When TiTaNiAu (P4mm) is calculated with HSE12s, the density of states within about 0.4 eV of the Fermi level is 0.386 states/eV per atom.

We ran r²SCAN+U on SmUO4 (R-3m) and found that its distance to the next valence band of its spin is 1.68 eV.

When BeCdSn2P4 (I-4) is calculated with r2SCAN, the density is 4.44 g/cm³, the energy above competing phases is 28 meV/atom and the cohesive energy is 3.33 eV/atom.

When TaV2AuN (P4/mmm) is calculated with r2SCAN, the field gradient Vzz (Ta) is -30.1 ×10²¹ V/m², the field gradient's asymmetry (Ta) is 0.17, the quadrupole coupling size (Ta) is 2308 MHz, the highest NQR line (Ta) is 493 MHz, the field gradient Vzz (V) is -5.88 ×10²¹ V/m² and the field gradient's asymmetry (V) is 0.49.

When Ag2Se (C2/m) is calculated with r2SCAN, the density is 6.33 g/cm³, the energy above competing phases is 19 meV/atom and the cohesive energy is 2.87 eV/atom. When Ag2Se (P212121) is measured, the density is 8 g/cm³ and the cohesive energy is 2.91 eV per atom (heats of formation).

When BiMoSbSe5 (Pbam) is calculated with r²SCAN+rVV10, the density is 6.58 g/cm³, the energy above competing phases is 180 meV/atom, the cohesive energy is 3.44 eV/atom and the states at Fermi level is 0.23 per eV per atom.

We ran revTPSS on Cs2AgBiBr6 double perovskite (remark: without LO-TO splitting) and found that its highest zone-center phonon frequency is 168 cm-1. In the lab, Cs2AgBiBr6 (Fm-3m) shows a highest zone-centre phonon of 177.3 cm⁻¹ (single crystal, multi-wavelength Raman spectroscopy).

We ran r2SCAN on alpha-Ta5Si3 (I4/mcm) and found that its vibrational free energy (50 K) is 43 meV/atom, its vibrational free energy (100 K) is 40 meV/atom, its vibrational free energy (200 K) is 26 meV/atom, its vibrational free energy (298 K) is 1 meV/atom, its vibrational free energy (600 K) is -113 meV/atom and its vibrational free energy (1000 K) is -324 meV/atom.

We ran r2SCAN on RhGeTe (Pbca) and found that its lattice thermal conductivity in its best direction at 300 K by the Boltzmann equation in r2SCAN is 13.84 W/(m K).

We ran r2SCAN on Y4ScRu5 (P4/mmm) and found that its mean Bader charge (Y) is 1.49 e, its mean Bader charge (Sc) is 1.51 e and its mean Bader charge (Ru) is -1.49 e.

We ran HSE06 on Y2ZnGeN4 (I-4) and found that its lowest optical phonon at the zone centre (negative if imaginary) is 158.2 cm⁻¹.

When CoIr3 (Pmmm) is calculated with r2SCAN (remark: metallic, and in good metals electrons carry most of the heat), the bulk over shear modulus is 1.70, the longitudinal sound speed is 5.41 km/s, the transverse sound speed is 3.11 km/s, the mean sound speed is 3.45 km/s, the Debye temperature is 432 K and the minimum lattice thermal conductivity is 1.1 W/(m K).